First-principles data

## matlockite PbFCl
PET-OMAD-S (machine-learned potential) results
S(298.15 K): 120.09 J/(mol K)
expt.: standard entropy = 121.75 J/(mol K)

## ordered Cs0.8Rb0.2Br in R-3m
r2SCAN, harmonic, at constant volume results
harmonic vibrational heat capacity at 298 K calculated with r2SCAN: 49.4 J/(mol K)

## WVSi4 in P4/mmm
PET-OMAD-S (machine-learned potential) results
wavenumber of the lowest-lying optical phonon at the Brillouin zone centre (negative if imaginary): 172.7 cm-1
mean coefficient of linear thermal expansion at T = 300 K: 7.695 ppm/K
basal-plane linear expansion coefficient α⊥ at 300 K: 7.883 ppm/K
linear thermal expansion coefficient parallel to the c axis at 300 K: 7.319 ppm/K
Grüneisen γ(300 K): 1.635
constant-pressure heat capacity at 300 K: 129.30 J/(mol K)

## TiSiSe in P4/nmm
PET-OMAD-S (machine-learned potential) results
wavenumber of the lowest-lying optical phonon at the Brillouin zone centre (negative if imaginary): 131.5 cm-1
mean coefficient of linear thermal expansion at T = 300 K: 10.22 ppm/K
basal-plane linear expansion coefficient α⊥ at 300 K: 11.75 ppm/K
linear thermal expansion coefficient parallel to the c axis at 300 K: 7.169 ppm/K
Grüneisen γ(300 K): 1.487
constant-pressure heat capacity at 300 K: 67.53 J/(mol K)

## ordered Na1.5Li2.5SiO4 in I41, temperature: 300
self-consistent phonons (a learned potential corrected by r2SCAN, on DFT's structure as the potential relaxed it when warm) results
SCPH lattice vibrational free energy at 300 K (r2SCAN-corrected machine-learned force field): 56.1 meV/atom
vibrational entropy at 300 K from SCPH with an r2SCAN-corrected machine-learning potential: 147.6 J/(mol K)
anharmonicity measure σ^A at 300 K without zero-point motion (SCPH, r2SCAN-corrected potential): 0.21

## GeIr2Se2S in P21, element: Ge
r2SCAN+rVV10, harmonic, at constant volume results
harmonic vibrational heat capacity at 298 K calculated with r2SCAN: 135.6 J/(mol K)

## Rb2SiF6 in Fm-3m
PBEsol, harmonic results
phonon entropy at 298 K calculated with the PBEsol functional: 261.9 J/(mol K)
lowest cell-doubling zone-boundary phonon frequency from PBEsol (imaginary frequencies given as negative): 39 cm-1
ω_max(Γ) (PBEsol, no NAC): 709 cm-1
average phonon frequency (PBEsol): 293 cm-1
ZPE (PBEsol): 54.4 meV/atom
PBEsol first phonon gap edge ratio (upper/lower, 1 if gapless): 1.75
expt.: highest zone-centre phonon = 732 cm⁻¹ (powder, infrared absorption in Nujol mull)

## Se2Cl2 in Pcca
PET-MAD, harmonic (on a structure that the potential relaxed and DFT didn't) results
first phononic band gap edge ratio from a machine-learned interatomic potential (upper/lower, 1 when there is no gap): 1.2
ZPE (MLIP): 24.7 meV/atom
harmonic lattice entropy at 298 K from ML force field phonons: 186.8 J/(mol K)
MLIP harmonic CV(298 K): 94.4 J/(mol K)

## Li2SiF6 in P42/m
PBEsol, harmonic results
PBEsol first phonon gap edge ratio (upper/lower, 1 if gapless): 1.13
ZPE (PBEsol): 67.7 meV/atom
phonon entropy at 298 K calculated with the PBEsol functional: 181.8 J/(mol K)

## Ca3MgS4 in Pm-3m
PET-OMAD-S (machine-learned potential) results
mean coefficient of linear thermal expansion at T = 300 K: 21.75 ppm/K
Grüneisen γ(300 K): 2.237
constant-pressure heat capacity at 300 K: 192.32 J/(mol K)
S(298.15 K): 234.40 J/(mol K)

## PrRhTl4Pb in P4/mmm
a learned potential, quasi-harmonic to first order, at constant pressure, on a structure that the potential relaxed and DFT didn't results
MLIP-predicted specific heat at constant pressure at 300 K: 177.8 J/(mol K)

## rock-salt PbSe in Fm-3m
GGA-PBE results
mean coefficient of linear thermal expansion at T = 300 K: 23.40 ppm/K
Grüneisen γ(300 K): 2.422
constant-pressure heat capacity at 300 K: 51.74 J/(mol K)
S(298.15 K): 104.54 J/(mol K)
expt.: linear thermal expansion coefficient = 19.4 10⁻⁶/K (295 K), Grüneisen parameter = 2 (powder, 298 K, thermodynamic), heat capacity = 50.2 J/(mol K) (cubic, 298 K), standard entropy = 102.5 J/(mol K) (298.15 K, evaluated compilation)

## MgZnO2 in R-3m
PET-OMAD-S (machine-learned potential) results
S(298.15 K): 74.04 J/(mol K)

## InSeI in P3m1
a learned potential, harmonic, at constant volume, on a structure that the potential relaxed and DFT didn't results
MLIP harmonic CV(298 K): 72.6 J/(mol K)

## trigonal Bi2Mg3
GGA-PBEsol results
S(298.15 K): 209.30 J/(mol K)
expt.: standard entropy = 45.85 cal/(mol K) (298 K)

## rock-salt BaO in Fm-3m
LDA results
mean coefficient of linear thermal expansion at T = 300 K: 12.64 ppm/K
Grüneisen γ(300 K): 1.712
constant-pressure heat capacity at 300 K: 47.68 J/(mol K)
S(298.15 K): 70.24 J/(mol K)
expt.: linear thermal expansion coefficient = 17.8 10⁻⁶/K (cubic), Grüneisen parameter = 1.56, heat capacity = 11.34 cal/(mol K) (298 K), standard entropy = 72.09 J/(mol K) (298.15 K)